Calculated properties

formula & symmetry & system & experimental value & theory & remark & result \\
\hline
hexagonal indium(III) nitride & - & (0001) in-plane biaxial strain of +4.5% & - & GFN1-xTB (tight binding) & - & E(ε) − E(0) 27.35 meV atom⁻¹; average in-plane stress (tensile positive) 5.333 GPa \\
LuAl3Se6 & C2/m, #12 & - & - & r2SCAN+rVV10 & - & atomic volume 25.4 Å³/atom \\
molybdenum monophosphide (MoP) & P-6m2, #187 & - & - & DFT-r2SCAN & - & lowest zone-center optical phonon frequency (negative if imaginary) 398.9 cm-1; ρab (phonon-limited, 300 K) 12.53 micro-ohm cm; e-ph resistivity at 300 K (I ∥ c) 9.092 micro-ohm cm; e-ph coupling constant 0.278; electron mean free path (EMFP) at 300 K 10.64 nm \\
beta-SrSi2 & I41/amd & - & density = 3.51 g/cm³ (α-ThSi2 type, high-pressure high-temperature synthesised form, X-ray diffraction), a = 4.438, c = 13.83 Å & DFT-PBEsol & - & mass density 3.604 g/cc; average nearest-neighbor distance 2.601 angstrom; length of lattice vector a 4.391 angstrom; length of lattice vector c 13.74 angstrom; average Sr-site bond length (12 nearest neighbors) 3.264 angstrom \\
MnSbF8 & P-1, #2 & - & - & DFT-r2SCAN & the magnetic order is undecided & largest site-resolved magnetic moment 3.09 μB; saturation magnetic polarisation Js 0.35 T; magnetic energy difference ΔE = E_other − EFM (lowest-energy other order) 0.0 meV per magnetic atom \\
Cs3(TeO3)I & R3m, #160 & - & - & DFT-HSE06 & - & calculated Eg^dir 4.85 eV \\
cubic disodium sulfide & - & - & - & PBEsol on HSE06 bands with spin–orbit coupling & - & electron mobility averaged over all directions at 300 K 83.53 cm² V⁻¹ s⁻¹ \\
AlB2-type MgB2 & P6/mmm & -0.5% uniaxial strain along [11-20] & unstrained MgB2 (P6/mmm): resistivity = 14.4 μΩ cm (polycrystal, 300 K, fully dense, minor MgO, four-probe) & DFT-r2SCAN & - & resistivity ρ at 300 K 6.5 micro-ohm cm \\
HfV2C2Si & P3m1, #156 & - & - & MACE-MPA-0 (machine-learned potential) & - & atomic volume 12.0 Å³/atom \\
CsNiWCl6 & P312, #149 & - & - & r2SCAN+U+rVV10 & - & ΔEf -1.34 eV atom⁻¹ \\
BiBr3 & P21/c & - & density = 5720 kg/m³ (298 K) & r2SCAN+D4 & - & mass density 5.70 g/cc; decomposition energy (negative if stable) 24 meV atom⁻¹ \\
SrTiCl6 & P1, #1 & gap: HSE06 & - & the Bethe-Salpeter equation (on r2SCAN's bands) & - & BSE binding energy of the lowest singlet exciton 1.626 eV; energy of the first bright exciton relative to the lowest singlet exciton 385 meV; total oscillator strength density of the lowest-lying bright exciton 0.13 per nm³; oscillator strength of the first bright exciton along its strongest polarization direction 0.4 per nm³; ΔEST 187.9 meV \\